DFT results

Li4GeSe4 (I-42m) by HSEsol => average volume per atom 22.9 Å³/atom
RbSbAsF7 (P21) by r2SCAN+D3 => average volume per atom 17.8 Å³/atom
ScZnLi3S4 (Pm) by PBEsol => crystal density 2.70 g/cm^3
zinc-blende boron phosphide, at a pressure of 3 GPa by GFN1-xTB (tight binding) => hole conductivity effective mass (directional harmonic mean) 0.240 mₑ
tetragonal sodium alanate by r²SCAN => crystal density 1.32 g/cm^3, energy above the convex hull of competing phases -14 meV atom⁻¹, cohesive energy of the solid 2.54 eV per atom [experiment: density 1.28 g/cm³ (tetragonal)]
NiAlBN (P4/nmm) by HSEsol => theoretical bandgap energy 0.00 eV
CoLuB2 (Pnma) by r²SCAN => formation energy per atom -0.57 eV per atom
B2PSb (R3m), +3% [0001] uniaxial strain, lateral dimensions fixed by PBE+D3 => theoretical bandgap energy 0.22 eV
diiridium phosphide (Fm-3m) by PET-OMAD-S (machine-learned potential) => modulus of rigidity (Hill average) 90.67 GPa, aggregate Young's modulus Y (VRH) 246.4 GPa, elastic stiffness constant C11 574.0 GPa, elastic stiffness constant C12 148.4 GPa, elastic stiffness constant C44 46.85 GPa, ν_VRH 0.358
CuTlTe (P4/nmm) by r2SCAN+rVV10 => crystal density 8.47 g/cm^3, energy above the convex hull of competing phases 65 meV atom⁻¹, cohesive energy of the solid 3.15 eV per atom
Bi2Fe (I4/mcm) by r²SCAN => average volume per atom 23.9 Å³/atom
Ni2Te3O8 (C2/c) by r2SCAN+rVV10 => formation energy per atom -1.18 eV per atom
ordered Sc0.5Ga0.5N (P3m1) by PBEsol => lowest q = 0 optical phonon frequency ν_opt (minus sign if imaginary) 145.8 cm^-1, average lattice thermal conductivity at 300 K 48.91 W/m·K, in-plane (⊥ c) lattice thermal conductivity at 300 K 53.98 W/m·K, mean κ_lat of the monoisotopic crystal at T = 300 K 50.41 W/m·K
Mo3VO6 (R3) by r2SCAN+U => maximum local magnetic moment 1.71 μB, saturation magnetic polarisation J_s 0.10 T, energy by which FM order is favored over the best competing order -163 meV per magnetic atom
Mg3Ir5B2 (P4/mbm) by r²SCAN => crystal density 13.29 g/cm^3, cohesive energy of the solid 5.80 eV per atom, electronic DOS g(E_F) 0.289 per eV per atom
Al3Cu2 (P-3m1) by PBE => DOS within ~0.2 eV of E_F 0.245 states/eV per atom
V2F5 (C2/c) by r2SCAN+U (remark: the magnetic order is undecided) => maximum local magnetic moment 1.90 μB, saturation magnetic polarisation J_s 0.69 T, magnitude of the spin polarization at the Fermi level 100 %, energy by which FM order is favored over the best competing order 1 meV per magnetic atom
Na4SiO4 (I-42m) by a learned potential, on a structure that the potential relaxed and DFT didn't => volume after relaxation with a machine-learning interatomic potential instead of DFT 12.20 Å³/atom, MLFF formation energy E_form of the MLFF-optimised structure without DFT re-optimisation -2.234 eV per atom, MLP-predicted formation energy with respect to competing phases for a structure relaxed by the MLP only, without DFT 146 meV atom⁻¹ [experiment: Na4SiO4 (P-1): volume 12.71 Å³/atom (diffraction), formation enthalpy -490.3 kcal/mol (single crystal, 298 K)]
Li4Be2GeSi (P-6m2) by anisotropic Eliashberg theory in r2SCAN => T_c (anisotropic Eliashberg, r2SCAN) 0.0 K
fluorite-type nickel disilicide, -2.25% strain applied along the [001] axis by PBE => average volume per atom 13.4 Å³/atom [experiment: unstrained NiSi2 (Fm-3m): volume 13.17 Å³/atom (diffraction)]
InSbSe3 (R3m), freestanding sheet, 1 ML by rVV10 => energy of cleavage 0.41 J m-2
LaNi3CuZn (P-6m2) by r²SCAN => crystal density 8.28 g/cm^3, cohesive energy of the solid 4.15 eV per atom, electronic DOS g(E_F) 0.48 per eV per atom
B1-molybdenum mononitride (Fm-3m) by PBEsol => DOS within ~0.2 eV of E_F 0.796 states/eV per atom, mean magnitude of the group velocity on the Fermi surface 6.413 10⁵ m/s
KTlCr2Se4 (P2/m), transition: Curie by PBE force theorem, Monte Carlo => Curie temperature from the magnetic force theorem 152 K
MnKO2 (Cmcm) by r2SCAN+U+rVV10 => average volume per atom 12.8 Å³/atom
CoFeCaAs2 (I-4m2) by PBE => formation energy per atom -0.54 eV per atom
alpha-lithium aluminate (R-3m), -3% strain applied along the [0001] axis by rigid-ion Morse (force field) => lowest q = 0 optical phonon frequency ν_opt (minus sign if imaginary) 331.6 cm^-1
Cd2SSe (P3m1) by HSE03 => theoretical direct band gap 1.572 eV
orthorhombic lithium iron(II) chloride (Imma) by r²SCAN => crystal density 2.53 g/cm^3, energy above the convex hull of competing phases -6 meV atom⁻¹, cohesive energy of the solid 3.52 eV per atom
NiSi8 (R3m) by r²SCAN => formation energy per atom -0.04 eV per atom
CdAs2O6 (P-31m), +1.5% uniaxial strain along [0001] by PBEsol => lowest q = 0 optical phonon frequency ν_opt (minus sign if imaginary) 126.1 cm^-1, average lattice thermal conductivity at 300 K 9.493 W/m·K, in-plane (⊥ c) lattice thermal conductivity at 300 K 11.83 W/m·K, lattice thermal conductivity in the c direction at 300 K 4.814 W/m·K, mean κ_lat of the monoisotopic crystal at T = 300 K 9.617 W/m·K
cesium tetrafluoroaurate (I4/mcm) by r2SCAN+rVV10 => theoretical smallest direct band-gap energy E_g,dir 3.11 eV